First-principles data

We ran MACE-MPA-0 (machine-learned potential) on A15 V₃Ge and found that its atomic volume is 13.1 Å3/atom. Experiment gives it a volume of 13.69 Å³/atom (diffraction).
When Pt1 Sb1 Te1 (P2₁3, No. 198) is calculated with r2SCAN+rVV10, the formation energy per atom is -0.43 eV/atom.
When Cd2GeSe4 (I-42m) is calculated with HSE06, the computed E_g is 2.36 eV.
We ran r²SCAN on Sr5La7Cu12O36 (P-42m) and found that its net spin moment is 0.00 Bohr magnetons per atom.
When F7 Hf1 Na3 (Cm, No. 8) is calculated with HSE06, the net spin moment is 0.00 Bohr magnetons per atom.
We ran r²SCAN on Re2 Zr1 (Fd3̄m, No. 227) and found that its calculated density is 14.77 g cm⁻³, its formation energy with respect to competing phases is 37 meV atom⁻¹, its energy of cohesion is 7.30 eV/atom and its density of states at the Fermi level is 1.08 per eV per atom.
We ran r²SCAN on Cd1 Y1 (Cmcm, No. 63) and found that its computed E_g is 0.00 eV.
When B2 C1 Ta1 W2 (Cmmm, No. 65) is calculated with r²SCAN, the calculated density is 15.03 g cm⁻³, the formation energy with respect to competing phases is 34 meV atom⁻¹, the energy of cohesion is 7.77 eV/atom and the density of states at the Fermi level is 0.29 per eV per atom.
We ran HSE06 on BaPbAlNbO6 (F-43m) and found that its computed direct gap E_g^dir is 4.48 eV and its computed E_g^SOC is 4.04 eV.
When rock-salt LaP is calculated with PBE, the formation energy per atom is -1.59 eV/atom. In the lab, it shows a formation enthalpy of -72.2 kcal/mol (NaCl type).
When barite-type BaBeF₄ is calculated with r²SCAN, the calculated density is 4.49 g cm⁻³, the formation energy with respect to competing phases is -98 meV atom⁻¹ and the energy of cohesion is 5.50 eV/atom.
We ran PBE on rock-salt RbBr (Fm3̄m, No. 225) (at 4.5 GPa) and found that its polycrystalline shear modulus in the Voigt-Reuss-Hill approximation is 8.44 GPa, its modulus of elasticity (Hill average) is 23.27 GPa, its c11 is 77.14 GPa, its c12 is 9.16 GPa and its c44 is 1.48 GPa. Experiment gives RbBr (Fm-3m) at ambient pressure a C12 of 4.74 GPa and a C44 of 4.085 GPa (4.2 K). Experiment gives RbBr (NaCl structure, Fm-3m) at ambient pressure a Young's modulus of 16.71 GPa (polycrystal, 298 K, Voigt-Reuss-Hill average of single-crystal constants, from single-crystal elastic constants). Experiment gives RbBr (rock salt, Fm-3m) at ambient pressure a shear modulus of 6.46 GPa (single crystal, 300 K, Hill average of measured single-crystal constants, ultrasonic pulse). Experiment gives RbBr (rock-salt, Fm-3m) at ambient pressure a C11 of 31 GPa.
When Al1 Cr1 Ni1 O4 (P4₁22, No. 91) is calculated with r2SCAN+U, the maximum atomic magnetic moment μ_max is 2.43 μB, the magnetisation μ_0M is 0.00 T and the min(E_non-FM) − E_FM is -9 meV per magnetic atom.
We ran r²SCAN on Al1 Cs1 F6 Rb2 (P2₁/m, No. 11) and found that its highest Γ-point phonon frequency without LO–TO splitting is 592 cm⁻¹, its wavenumber of the most intense infrared absorption band is 569 cm⁻¹, its strength of the most intense infrared absorption line normalised to the summed strength of all lines is 23 %, its IR intensity of the strongest mode is 508 km/mol per formula unit and its volume-normalized sum of all IR mode intensities is 12.30 km/mol per Å³.
We ran PBE on B3 Cu2 Ir4 (Amm2, No. 38) and found that its calculated density is 14.90 g cm⁻³, its formation energy with respect to competing phases is -12 meV atom⁻¹, its energy of cohesion is 6.31 eV/atom and its density of states at the Fermi level is 0.31 per eV per atom.
We ran PET-OMAD-S (machine-learned potential) on Cd1 Ga1 In1 Te4 (I4̄, No. 82) and found that its formation energy per atom is -0.33 eV/atom.
We ran r2SCAN+rVV10 on Cl6 K2 Li1 Rh1 (P3̄m1, No. 164) and found that its calculated density is 2.82 g cm⁻³, its formation energy with respect to competing phases is -5 meV atom⁻¹ and its energy of cohesion is 3.46 eV/atom.
When Cl–Si–O–Si–OH dimers at −1% strain is calculated with r2SCAN ΔSCF with a full core hole, the shift of the oxygen 1s core level is -0.67 eV and the 2p core-level shift (CLS) of the left silicon atom is 1.76 eV.
When the (112̄0) C5 Ge1 surface (P3m1, No. 156) (4.1 Å film) is calculated with SevenNet-0 (machine-learned potential), the γ_surf is 0.44 J m-2.
When BeAl2C2 (P-3m1) is calculated with r²SCAN, the atomic volume is 9.8 Å3/atom.
We ran SevenNet-l3i5 (machine-learned potential) on the (001) HfGa2-type TiAl₂ surface (12.1 Å film) and found that its γ_surf is 1.46 J m-2.
When Cl3 Cs1 Mn1 (P6₃/mmc, No. 194) is calculated with r2SCAN+rVV10, the calculated density is 3.56 g cm⁻³, the formation energy with respect to competing phases is -26 meV atom⁻¹ and the energy of cohesion is 3.66 eV/atom. In experiments on Cl3 Cs1 Mn1 (Cl3 Cs1 Mn1 I (rhombohedral, 9-layer), R-3m), the density is 3.49 g/cm³ (X-ray density).
We ran PBE on B2 Pd1 Pu1 (Pnma, No. 62) and found that its maximum atomic magnetic moment μ_max is 4.68 μB, its magnetisation μ_0M is 1.22 T, its Fermi-level spin polarization magnitude is 72 % and its min(E_non-FM) − E_FM is 54.5 meV per magnetic atom.
We ran PBEsol on SiO2 (Cc) and found that its atomic volume is 15.5 Å3/atom. Measurements on it find a volume of 14.74 Å³/atom (diffraction).